Calculated properties

Zn3RhLa2 [Pmm2]; r2SCAN; bare plasma frequency ωpl 3.60 eV; rms electron group velocity at EF 3.91 ×10⁵ m/s; ρλ 16.1 ×10⁻¹⁶ Ω m²; plasma frequency along the direction where it is lowest 3.46 eV; maximum plasma energy ħω_p 3.76 eV; ρλ along the most favorable axis 14.0 ×10⁻¹⁶ Ω m²
magnesium sulfide [F-43m]; MACE-MPA-0 (machine-learned potential); E_f -1.42 eV atom⁻¹ [experiment: MgS (Fm-3m): formation enthalpy -347 kJ/mol (298 K)]
amorphous La0.6Si0.4O1.46N0.16 on 4H-SiC; dielectric-dependent PBE0 (remark: a learned potential made the glass); calculated insulator band gap 5.354 eV
Li3CeTh2Te6 [C2/m]; r2SCAN+rVV10; orbital-resolved DOS at EF for Ce 5d (eV⁻¹ per Ce atom) 1.06; orbital-resolved DOS at EF for Ce 4f (eV⁻¹ per Ce atom) 2.08; orbital-resolved DOS at EF for Th 6d (eV⁻¹ per Th atom) 1.54; orbital-resolved DOS at EF for Th 5f (eV⁻¹ per Th atom) 0.36; orbital-resolved DOS at EF for Te 5s (eV⁻¹ per Te atom) 0.005; orbital-resolved DOS at EF for Te 5p (eV⁻¹ per Te atom) 0.11
Al4InN5 [Imm2]; PBEsol; softest optical mode frequency at q = 0 (negative if unstable) 122.6 cm⁻¹; orientationally averaged electronic relative permittivity εr,∞ 5.197; direction-averaged lattice contribution to the thermal conductivity at 300 K 76.92 W/(m K); orientation-averaged phonon thermal conductivity at 300 K for isotopically pure material 77.18 W/(m K); orientationally averaged refractive index in the long-wavelength limit 2.280 [experiment: Al0.8In0.2N (alloy, P63mc): electronic permittivity 4.8 (film, along c, 300 K, spectroscopic ellipsometry)]
GaAu2Ba2 [C2/m]; r2SCAN; Vzz at the Ga nucleus 4.88 ×10²¹ V/m²; Ga quadrupolar asymmetry parameter ηQ 0.78; Ga NQCC (absolute value) 20.2 MHz; max. NQR freq. (Ga) 11.1 MHz
amorphous Al2O3, interstitial Br, mean over sites; HSE06 (remark: this method missed its lab check; a learned potential made the glass; often inside a band); vertical (Franck–Condon) 0 → +1 transition level above the VBM -0.35 eV; vertical CTL (0 → +1) depth from the CBM 5.80 eV
HfZnN2 [R-3m]; HSE06; calculated energy band gap 2.25 eV
FeTl2CsCl5 [I4/mcm]; r2SCAN+U+rVV10; Fe spin moment magnitude (with SOC) 3.48 μB
TaInSe2 [P-6m2]; r2SCAN; interband part of Im ε(ω) at a photon energy of 3 eV 8.6; interband part of Im ε(ω) at a photon energy of 5 eV 12
Rb4OI2 [I4/mmm]; r2SCAN+rVV10; calculated smallest same-k valence-to-conduction gap with SOC 1.20 eV
HfTiMoRh [F-43m]; r2SCAN; density of states at the Fermi level 0.77 per eV per atom
Cu2Mg2Sr3As4 [P-3m1], magnesium vacancy (VMg), in the growth that favours it most; r2SCAN with HSE06 band edges (remark: further charges may be stable); defect formation energy E^f for a mid-gap Fermi level 0.20 eV
GaIBr [C2/m]; PET-OMat-S+D3(BJ) (machine-learned potential); K0 10 GPa
Cr2ScRbO8 [P-3m1], (0001) facet, terminated by a half layer of Rb over O, from the bulk band edges; r2SCAN; surface ionization potential (IP) 6.33 eV
rhodium [P63/mmc], (10-11) facet, terminated by a half layer of Rh over Rh and Rh; r2SCAN; scalar surface stress ½ Tr f (positive if tensile) 2.5 N/m
Ca2TiSnPN3 [Pm], -1.2% biaxial strain in the (001) plane; SOGGA; calculated energy band gap 0.00 eV
Ga3Co2Zr [P6/mmm]; r2SCAN; maximum sphere-projected spin moment 0.71 μB
Sc8CoGa2 [C2/m]; r2SCAN; occupation n_3d per Sc atom 1.9; centre of gravity of the occupied Sc 3d states with respect to the Fermi energy -1.35 eV; occupation n_3d per Co atom 7.9; centre of gravity of the occupied Co 3d states with respect to the Fermi energy -2.11 eV; occupation n_4s per Ga atom 1.3; centre of gravity of the occupied Ga 4s states with respect to the Fermi energy -6.62 eV
FeMn2B2 [P4/mbm]; r2SCAN; atomic volume 8.9 Å3/atom
PrNiIn [P-62m]; r2SCAN; average phonon frequency of the Pr atoms 96 cm⁻¹; average phonon frequency of the Ni atoms 119 cm⁻¹; average phonon frequency of the In atoms 109 cm⁻¹
SnRh2MgO6 [R3], at 600 K; r2SCAN; frequency at 50% cumulative lattice thermal conductivity for 100 nm grains 95 cm⁻¹; frequency at 90% cumulative lattice thermal conductivity for 100 nm grains 201 cm⁻¹
Pu2ScRb3Te6 [C2/m]; r2SCAN+rVV10; closest Sc–Te contact distance 2.98 Å; closest Pu–Te contact distance 3.14 Å; closest Rb–Te contact distance 3.58 Å
Al4Co2Rh [R-3m]; PBEsol; softest optical mode frequency at q = 0 (negative if unstable) 157.1 cm⁻¹; phonon-limited in-plane resistivity ρab at 300 K 12.42 μΩ·cm; phonon-limited resistivity along the c axis at 300 K 25.13 μΩ·cm; λe-ph 0.307; electron mean free path λ (300 K) 8.268 nm
ThTeS [Pnma]; r2SCAN+rVV10; effective electron mass in the b direction 0.67 mₑ; electron effective mass me* along the c direction 0.77 mₑ; conduction-band effective mass along a 0.77 mₑ
In3YS6 [P21/m]; r2SCAN + SOC; thermoelectric power of the undoped crystal along its lowest-resistivity direction at 900 K -504 uV/K; Seebeck coefficient S of the undoped material at 900 K along the axis of second-highest conductivity -630 uV/K; 900 K undoped thermopower along the axis of third-highest σ -524 uV/K
Bi3AsS6 [Cmc21]; r2SCAN + SOC (remark: The undoped crystal's own electrons and holes change the coefficient by 10 μV/K or more up to 10¹⁸ per cm³ at 900 K, and the second set's often at heavier doping and lower temperature too. Those values hang on the gap, and on giving electrons and holes the same relaxation time. r2SCAN usually makes a gap too narrow. HSE06 gives these bands a gap of 1.38 eV); Seebeck coefficient S (undoped, DOS scattering, 600 K) -168 uV/K; Seebeck coefficient S (undoped, DOS scattering, 900 K) -110 uV/K
W2TiO7 [P-1]; r2SCAN+U+rVV10; E_f -2.46 eV atom⁻¹
melt-quenched amorphous IZO (Zn:In = 63:37); r2SCAN+rVV10 (remark: a learned potential made the glass); harmonic specific heat at 500 K 0.488 J g⁻¹ K⁻¹; harmonic specific heat at 600 K 0.500 J g⁻¹ K⁻¹
AgCO3 [C2/c], at 300 K; r2SCAN; phonon frequency below which 50% of the heat is carried 56 cm⁻¹; phonon frequency below which 90% of the heat is carried 143 cm⁻¹
film of Ag(110) (Fm-3m) on ZnAl2S4(110) (Fd-3m); r2SCAN+rVV10 (remark: this method failed a lab check: work of separation); work of separation per unit area 0.756 J/m^2
Ca2MnHfO6 [P21/c]; r2SCAN+U; energy above the ground-state hull 5 meV/atom; ρ 5.92 g cm⁻³; formation energy per atom including spin-orbit coupling -3.143 eV atom⁻¹